Simulation summary

CaTa4O11 in P6322
functional: PBEsol
atomic volume: 13 Å³/atom
expt.: volume 12.84 Å³/atom (diffraction)

Al2TeSe in P-6m2
functional: rev-vdW-DF2
atomic volume: 28 Å³/atom